DFT results

Crystal; Space group; System; Theory; Remark; Result; experiment
BaNb2O6; #225; -; HSE; -; E_f -2.86 eV/atom; -
Sb2O3; Fd-3m; on the r2SCAN+rVV10 structure; diffusion Monte Carlo; -; atomisation energy per atom 4.12 eV/atom; Sb2O3 (phase not stated): cohesive energy 4.14 eV per atom (heats of formation)
Ru(10-11) contact on ScAlN2(110) [wurtzite (10-10)]; -; -; r2SCAN+rVV10 with HSE06 band edges; this method failed a lab check: a barrier's change between two metals on one substrate; "Schottky barrier to the conduction band 2.16 eV; Schottky barrier to the valence band 2.05 eV"; -
ZnBeSe2; #122; Zn-on-Se antisite (Zn_Se); r2SCAN with HSE06 band edges; -; "zero-phonon line for hole capture in charge state 0 1.81 eV; Franck–Condon relaxation energy on hole trapping by the 0 charge state 0.71 eV; mean energy of the phonons coupled to hole capture by a centre of charge 0 28 meV; classical hole capture barrier from the configuration coordinate diagram (initial charge 0) 0.42 eV; PL peak position for radiative hole capture by the 0 charge state 1.10 eV; photoluminescence linewidth at 300 K for recombination of a valence-band hole with the defect in charge state 0 0.47 eV"; -
EuZrSb2; #166; -; r2SCAN+rVV10; -; E_f -1.06 eV/atom; -
Ta5S8; C2/m; -; r2SCAN+rVV10; -; "energy cost of exfoliation per unit area (ΔE_exf) 27.0 meV/Å^2; layer exfoliation energy (ΔE_exf) 39 meV per atom; Fermi-level DOS of the isolated layer 0.21 per eV per atom; Φ_monolayer 5.96 eV; monolayer thickness between outermost atomic centers 9.55 Å"; -
FePd; #141; double counting: fixed, bands: pbesol, kelvin: 600; PBEsol+DMFT at 600 K with a fixed double counting; -; "magnetic-ion share of the DMFT DOS at the gap edge where that share is smaller (0 if gapless or if a wide band sets the gap) 0.00 %; mean persistent Fe moment (DMFT) 2.75 Bohr magnetons"; -
Cs4FeO3; #2; -; r2SCAN+U+rVV10; -; "Néel temperature TN 5.2 K; mean-field estimate of the ordering temperature 8.0 K; TCW -4.1 K; energy width of the spin-wave spectrum 1.3 meV; maximum magnon velocity 0.55 km/s; lowest magnon velocity 0.25 km/s"; -
CdIn2GeAs4; I-42m; Sn on In's site; r2SCAN+rVV10 with HSE06 band edges; -; "ε(0/+1) − Ev 0.46 eV; Ec − ε(0/+1) 0.00 eV"; -
C7H8IN; #19; -; r2SCAN+rVV10; -; "energy above the hull (EAH) 202 meV per atom; E_coh 4.69 eV/atom; calculated density 2.12 g/cc; formation energy with SOC -0.049 eV/atom"; -
SnGe2F6; C2/c; -; r2SCAN+rVV10; -; "conduction-band density-of-states effective mass 1.7 m_0; Nc at 300 K 5.6e+19 per cm³; gap to the next-higher conduction band 0.00 eV; effective mass (holes) 2.1 m_0; DOS effective mass m*_DOS (holes) 4.0 m_0; effective density of states in the valence band at 300 K 2e+20 per cm³"; -
EuAu3(CN)6·3H2O; #193; -; r2SCAN+rVV10; -; "H 1s electron count per atom (filled states) 0.4; occupied H 1s band center relative to the Fermi level -8.03 eV"; -
Ba2PaOsO8; P-1; -; HSE; -; theoretical direct band gap 1.69 eV; -
B1 YAs; -; -; LDA; -; bulk elastic modulus 88 GPa; -
BaAgAs; P63/mmc; Se on As's site, in the growth that favours it most; r2SCAN+rVV10 with HSE06 band edges; -; "defect formation energy ΔHD,q (q = +1, EF = EV) 1.16 eV; defect formation energy ΔHD,q (q = 0, EF = EV) 1.85 eV"; -
BaAu2Bi2; #139; -; r2SCAN+rVV10; -; "wavelength of the reflectance dip 520 nm; reflectance at the dip 40 %"; -
PtGaO4; I41md; -; r²SCAN; -; atomic volume 10.4 Å^3/atom; -
B2 VRu; #221; -; LDA; -; atomic volume 12.9 Å^3/atom; volume 13.50 Å³/atom (diffraction)
AgMg2InTe4(110) surface; #121; top layer AgInTe2, then Mg2Te2, from the bulk band edges; r2SCAN+rVV10; -; conduction band minimum below the vacuum level 4.05 eV; -
Ag2PbGaF8; #10; -; r2SCAN shifted to the HSE06 gap; -; "RI at 589 nm (along b) 1.05; RI at 589 nm (vibration direction 18° from a) 1.66; principal index of refraction at λ = 589 nm with vibration direction 24° from c 1.80"; -
Na3Tb2DyTe6; #12; -; r2SCAN+rVV10; -; "electron mass parallel to the b-axis 0.39 m_0; electron effective mass along a 0.39 m_0; out-of-plane (⊥ ab) electron effective mass m* 0.61 m_0"; -
PdGeTeS2; #12; -; r2SCAN+rVV10; -; "phonon cutoff frequency 415 cm-1; highest Γ-point LO phonon wavenumber 415 cm-1; centroid of the phonon DOS 193 cm-1; Debye temperature from the first moment of the phonon density of states 371 K; largest phonon band gap 44 cm-1; phonon zero-point energy EZP 35.9 meV per atom"; -
SrHf(AsO4)2; C2/m; (11-2) surface, ending in O over O and O; r²SCAN; -; theoretical surface electronic gap 4.14 eV; -
A15 V3Au; #223; -; r²SCAN; -; "bare conduction-electron plasma energy Ep 2.38 eV; lowest plasmon frequency 14.12 eV; absorptance averaged over the solar spectrum in the opaque limit 38 %; daylight transmission at 10 nm thickness 15 %; mean imaginary part of the interband dielectric function from 800 to 2500 nm 51"; -